Calculated properties

TaNbP2 [Imm2, #44] (-1% biaxial strain in the (010) plane) was studied in PBEsol, where its average volume per atom equals 15.4 Å³ per atom.

Within revTPSS, GaAl2BN4 [I-42m] is found to have an average volume per atom of 9.4 Å³ per atom.

UOs [Pm-3m, #221] was studied in r²SCAN, where its average volume per atom equals 19.7 Å³ per atom.

Within r²SCAN+rVV10, GdZn2 [Imma, #74] is found to have an average volume per atom of 19.8 Å³ per atom.

MgNi2Sb [Fm-3m] was studied in r²SCAN+rVV10, where its average volume per atom equals 14.1 Å³ per atom. Experimentally, it has a volume of 13.84 Å³/atom (diffraction).

Within r²SCAN, Ba2Bi [R-3m, #166] is found to have an average volume per atom of 59.9 Å³ per atom.

Within r²SCAN, inverse perovskite Eu3SnO is found to have an average volume per atom of 25.1 Å³ per atom.

Within r²SCAN, 2H-silicon carbide [P63mc, #186] (at 2 GPa) is found to have an average volume per atom of 10.2 Å³ per atom. Experiment gives SiC (P63mc) at ambient pressure a volume of 10.34 Å³/atom (diffraction).

CsBaLaWO6 [R3, #146] was studied in r²SCAN, where its average volume per atom equals 16.3 Å³ per atom.

Within MACE-MPA-0 (machine-learned potential), rock-salt tantalum carbide (+2.4% uniaxial strain along [001]) is found to have an average volume per atom of 11.3 Å³ per atom. Measurements on unstrained TaC (Fm-3m) find a volume of 11.04 Å³/atom (diffraction).

Mg3SbAs [C2/m, #12] was studied in r²SCAN+rVV10, where its average volume per atom equals 26.0 Å³ per atom.

Within r²SCAN, TaNbRu2 [P4/mmm, #123] is found to have an average volume per atom of 15.9 Å³ per atom.

1T-Li2MnO2 was studied in HSE06, where its average volume per atom equals 9.1 Å³ per atom. As measured, Li2MnO2 (P-3m1) has a volume of 9.38 Å³/atom (diffraction).

TaAlN2 [P3m1, #156] was studied in PBEsol, where its average volume per atom equals 11.8 Å³ per atom.

SiHIF2 [P-1, #2] was studied in r²SCAN+D4, where its average volume per atom equals 21.2 Å³ per atom.

RbMo3O9 [C2/m, #12] was studied in r²SCAN+rVV10, where its average volume per atom equals 13.8 Å³ per atom.